Q: What does PET-OMAD-S (machine-learned potential) give for otavite (CdCO3) (-0.75% strain applied along the [0001] axis)?
A: The mean atomic volume is 11 Å^3/atom.
Measurements on unstrained CdCO3 (R-3c) find a volume of 11.39 Å³/atom (diffraction).

Task: estimate the r2SCAN+rVV10 result for SnRbCsClF3 [Pnma].
Answer: mean atomic volume 25 Å^3/atom

Q: What does LDA give for the aluminum arsenide AlAs (+3% strain applied along the [001] axis)?
A: The mean atomic volume is 23 Å^3/atom.
Experimentally, unstrained AlAs (F-43m) has a volume of 22.67 Å³/atom (diffraction).

Q: What does PBE0 give for CsPO2F2 [Pnma]?
A: The mean atomic volume is 21 Å^3/atom.
Experimentally, it has a volume of 19.26 Å³/atom (diffraction).

Task: estimate the r2SCAN+rVV10 result for the thorium platinum antimonide Th3Pt3Sb4 [I-43d].
Answer: mean atomic volume 24 Å^3/atom

Q: What does r2SCAN+rVV10 give for SnF4 [Ccce]?
A: The mean atomic volume is 12 Å^3/atom.
Measurements on SnF4 (I4/mmm) find a volume of 13.01 Å³/atom (diffraction).

Q: What does r2SCAN+rVV10 give for RbNaPtS2 [Cmc21]?
A: The mean atomic volume is 23 Å^3/atom.

Task: estimate the optB88-vdW result for MgZn3S4 [P-43m].
Answer: mean atomic volume 21 Å^3/atom

Task: estimate the r2SCAN+D4 result for PCl3 [Pnma].
Answer: mean atomic volume 28 Å^3/atom

Task: estimate the LDA result for the zinc selenide ZnSe.
Answer: mean atomic volume 22 Å^3/atom
Experiment gives it a volume of 22.76 Å³/atom (diffraction).

Q: What does r²SCAN give for Na5ICl4 [I4/m]?
A: The mean atomic volume is 25 Å^3/atom.

Task: estimate the LDA result for the calcium cadmium phosphide CaCd2P2 [P-3m1].
Answer: mean atomic volume 21 Å^3/atom
Measurements on it find a volume of 22.28 Å³/atom (diffraction).

Task: estimate the r²SCAN result for Tl2Ge2Se3 [R-3m].
Answer: mean atomic volume 27 Å^3/atom

Q: What does r²SCAN give for fcc Hf?
A: The mean atomic volume is 22 Å^3/atom.
In the lab, Hf (P63/mmc) shows a volume of 22.38 Å³/atom (diffraction).

Q: What does rev-vdW-DF2 give for B2PSb [R3m] (+1% biaxial strain in the (0001) plane)?
A: The mean atomic volume is 15 Å^3/atom.

Task: estimate the GGA-PBEsol result for NaNCO [R3m] ((0001) plane strained biaxially by -1.5%).
Answer: mean atomic volume 14 Å^3/atom
Experiment gives unstrained NaNCO (R3m) a volume of 13.93 Å³/atom (diffraction).